First-principles data

According to r2SCAN, Fe5Si [P-62m] (+1% biaxial strain in (0001), no Poisson relaxation) has a net magnetization of 2.2 μ_B/atom.
According to r2SCAN, La3P4Ru4 [Immm] has a g(E_F) of 0.67 per eV per atom.
At the r2SCAN level, LaPt5Al2 [I4/mmm] shows an average volume per atom of 17 Å³/atom.
At the r2SCAN with HSE06 band edges level, a Cu antisite on the Si site (Cu_Si) in Cu2S2SeSi [Imm2] (at the chemical potential limit most favorable to the defect) (remark: further charges may be stable) shows an E_form at the VBM (q = 0) of 1.51 eV, an E_form at the VBM (q = -1) of 1.61 eV, an E_form at the VBM (q = -2) of 2.76 eV and an E_form at the VBM (q = -3) of 4.58 eV.
At the HSE06 with spin–orbit coupling level, hole transport in GeK2Se3 [P-1] shows a 600 K Seebeck coefficient when doped to 1e+18 carriers per cubic centimeter of 718 μV K⁻¹, a 600 K Seebeck coefficient when doped to 1e+19 carriers per cubic centimeter of 520 μV K⁻¹, a 600 K Seebeck coefficient when doped to 1e+20 carriers per cubic centimeter of 322 μV K⁻¹ and a 600 K Seebeck coefficient when doped to 1e+21 carriers per cubic centimeter of 134 μV K⁻¹.
At the r2SCAN-L level, N3TaZr2 [Immm] shows an electronic density of states near the Fermi level (within about 0.2 eV) of 0.369 states/eV per atom.
According to PET-OMAD-S (machine-learned potential), InLaPd [P-6m2] (remark: doubtful: it relaxed to a cell whose proportions differ from the given one's by over 8%) has a lowest ω_opt(Γ) (< 0 if imaginary) of 72.02 cm^-1.
At the LDA level, ordered Sn0.75Ge0.25Se [Pm] shows a lowest ω_opt(Γ) (< 0 if imaginary) of 32.74 cm^-1.
At the PBEsol level, alpha-AgAlO2 (-2.4% [1-100] uniaxial strain) shows an average volume per atom of 11 Å³/atom. When unstrained AgAlO2 (P63/mmc) is measured, the volume is 11.09 Å³/atom (diffraction).
According to r2SCAN, O8Ta3V [Cm] has a mass per unit volume of 7.64 g/cm3, an energy above the convex hull of competing phases of 92 meV per atom, a cohesive energy of the solid of 7.13 eV atom⁻¹ and a DOS at the Fermi level of 0.07 per eV per atom.
According to r2SCAN+U+rVV10, YCrF6 [C2/m] has an electron effective mass parallel to the layers of 3.7 m_e, an electron effective mass m_n* (density of states) of 5.9 m_e, an effective density of states for electrons at T = 300 K of 3.6e+20 per cm³, a gap to the next-higher conduction band in the same spin channel of 0.00 eV, an absolute energy difference between the majority- and minority-spin conduction band edges of 0.78 eV and a valence-band hole effective mass of 14 m_e.
According to PBEsol, Ba2CaSSe3Sr [C2/m] (C2/m-type order, 50% pairs of dissimilar atoms) has a directionally averaged hole effective mass (harmonic mean) of 0.461 m_e and an energy relative to the Pm ordering of 8.950 meV per atom.
According to r2SCAN, Hf2N4TaZr [P3m1] has a calculated VBM–CBM gap of 0.0 eV.
At the r2SCAN+U level, F6MgNi2 [P-31m] shows an isochoric specific heat capacity (298 K) of 0.726 kJ/(kg K).
At the r2SCAN level, In5Li2 [C2/m] shows a mass per unit volume of 6.15 g/cm3, an energy above the convex hull of competing phases of 25 meV per atom, a cohesive energy of the solid of 2.37 eV atom⁻¹ and a DOS at the Fermi level of 0.31 per eV per atom.
According to r2SCAN+U, CuMn2O8P2 [P-1] has an average volume per atom of 12 Å³/atom.
According to r2SCAN, barium monoferrite (BaFe2S4) has a stiffness coefficient c11 of 52.7 GPa, a stiffness coefficient c12 of 27.1 GPa, a stiffness coefficient c13 of 8.9 GPa, a stiffness coefficient c33 of 80.8 GPa, a stiffness coefficient c44 of 13.5 GPa and a stiffness coefficient c66 of 21.9 GPa.
At the r2SCAN and r2SCAN+rVV10 level, AuBaBiSr [F-43m] shows a highest polar LO phonon frequency of 115 cm^-1.
According to r2SCAN, MoZn5 [Cmmm] has a shear modulus of elasticity of 67.4 GPa, a modulus of elasticity of 172 GPa, a Poisson coefficient of 0.28, a mass per unit volume of 8.33 g/cm3, a bulk modulus B of 130 GPa and a universal anisotropy of 0.54.
According to r2SCAN, L21 Au2InY has an average volume per atom of 21 Å³/atom. Experiment gives it a volume of 20.47 Å³/atom (diffraction).
According to PBEsol, chalcopyrite BCuSe2 (biaxially strained by -1.5% in the (100) plane) has a lowest ω_opt(Γ) (< 0 if imaginary) of 69.51 cm^-1.
According to r2SCAN, CsH6IrMn [P312] has an average volume per atom of 14 Å³/atom.
At the HSE06 level, an Al–La defect pair (Al_Zr–La_Zr) in ordered Hf0.5Zr0.5O2 [Pc] (ordered alloy phase) shows a binding energy for E_F at midgap (energy cost of separating the pair) of 0.15 eV and a binding energy for E_F at the CBM (energy cost of separating the pair) of 0.15 eV.
At the r2SCAN shifted to the HSE06 gap level, BiC2KO6 [C2/c] shows a refractive index (589 nm, 22° from c) of 1.70, a principal refractive index at 589 nm (46° from a) of 1.84 and a real part of the refractive index for E ∥ b at 589 nm of 1.84.